formula & space group & method & average linear thermal expansion coefficient at 300 K [ppm/K] & Grüneisen parameter at 300 K & molar heat capacity at constant pressure and 300 K [J/(mol K)] & entropy at 298.15 K [J/(mol K)] & experiment \\
\hline
β-Y$_2$Si$_2$O$_7$ & C2/m & PET-OMAD-S (machine-learned potential) & 1.431 & 0.263 & 191.6 & 188.1 & linear thermal expansion coefficient = 4.73 10⁻⁶/K (powder, 298.15 to 1773.15 K, high-temperature X-ray diffraction) \\